DFT results

With r2SCAN+U+rVV10, we obtain for orthorhombic Cs2LiTiCl6 [Immm, orthorhombic] a site moments (Ti) of 0.84 μB.
With r2SCAN+rVV10, we obtain for monoclinic C5H7BClNO2 [Pc, monoclinic] an elastic constant (C46) of 7.6 GPa.
With PET-OMat-S (machine-learned potential), we obtain for monoclinic InGeSn4Te6 [C2/m, monoclinic] an energy of formation of -0.26 eV/atom.
Calculations on Ca3Ga4O9 [Cmm2] with r2SCAN meta-GGA yield a gap slope with pressure of 29.5 meV/GPa, a calculated gap slope with log volume of -3.05 eV, a calculated least direct gap slope with log volume of -3.05 eV and a hydrostatic bulk modulus of 103 GPa.
With r2SCAN meta-GGA, we obtain for monoclinic MgInF5 [C2/c, monoclinic] (at 300 K) a frequency below which heat is carried in 100 nm grains (50%) of 77 cm-1 and a frequency below which heat is carried in 100 nm grains (90%) of 297 cm-1.
With r2SCAN shifted to the HSE06 gap, we obtain for trigonal Ba3Hf2TiO9 [P-3m1, trigonal] a refractive index at long wavelengths of 2.09, an electronic permittivity of 4.39, a refractive index at 589 nm of 2.14, a birefringence at long wavelengths of 0.001, a birefringence at 589 nm of 0.001 and a Abbe number of 30.
With r2SCAN meta-GGA, we obtain for cubic HfZrRhCu [F-43m, cubic] an electrons per atom (filled shells, Hf 5d) of 3.0, a band centre from the Fermi level (filled shells, Hf 5d) of -2.67 eV, an electrons per atom (filled shells, Zr 4d) of 3.1, a band centre from the Fermi level (filled shells, Zr 4d) of -2.57 eV, an electrons per atom (filled shells, Rh 4d) of 8.3 and a band centre from the Fermi level (filled shells, Rh 4d) of -3.32 eV.
Calculations on Tl2ZrCl4IBr [Cm] (+4.5% biaxial strain in the (001) plane, other dimensions held) with vdW-DF3-opt1 yield an energy relative to the unstrained cell of 13.16 meV/atom and a mean in-plane stress, positive in tension of 1.438 GPa.
With r2SCAN meta-GGA, we obtain for cubic Ca3CdN [Pm-3m, cubic] a distance to the next valence band of its spin of 0.00 eV.
Calculations on trigonal BaV2O6 [P-31m, trigonal] with r2SCAN meta-GGA yield an electron mass (in the ab plane) of 1.1 m_e.
Calculations on an O-site vacancy in monoclinic ordered Mg0.75Zn0.25O [Cm, monoclinic] (site 2a at 0.3 0 0.3) with r2SCAN with HSE06 band edges (remark: further charges may be stable) yield a zero phonon line (hole capture at charge +1) of 2.20 eV, a relaxation energy (hole capture at charge +1) of 1.24 eV, a mean phonon energy (hole capture at charge +1) of 39 meV, a lower bound on the Huang Rhys factor (hole capture at charge +1) of 31.9, a classical barrier to nonradiative capture (hole capture at charge +1) of 0.19 eV and an emission peak if radiative (hole capture at charge +1) of 0.96 eV.
In the lab, Li5BiO5 (Cm) shows a volume of 10.52 Å³/atom (diffraction). With r2SCAN meta-GGA, we obtain for Li5BiO5 [C2/m] a volume of 10.5 Å³/atom.
Calculations on orthorhombic MgIrAl2 [Cmcm, orthorhombic] with r2SCAN meta-GGA yield a resistivity times mean free path along worst axis of 41.5 ×10⁻¹⁶ Ω m².
Calculations on mobile holes (h⁺) in glaserite-type K3ErV2O8 [P-3m1, trigonal] with r2SCAN with spin–orbit coupling yield a Seebeck coefficient at 300 K (doping 1e+18 per cm³) of 762 μV/K, a Seebeck coefficient at 300 K (doping 1e+19 per cm³) of 564 μV/K, a Seebeck coefficient at 300 K (doping 1e+20 per cm³) of 366 μV/K and a Seebeck coefficient at 300 K (doping 1e+21 per cm³) of 173 μV/K.
With r2SCAN meta-GGA, we obtain for hexagonal LaCuAu [P-6m2, hexagonal] (remark: metallic, and in good metals electrons carry most of the heat) a bulk over shear modulus of 4.27, a longitudinal sound speed of 3.31 km/s, a transverse sound speed of 1.40 km/s, a mean sound speed of 1.58 km/s, a Debye temperature of 167 K and a minimum lattice thermal conductivity of 0.43 W/(m K).
Calculations on the germanium(001)–aluminum interface with r2SCAN meta-GGA yield an interface energy of 0.82 J/m².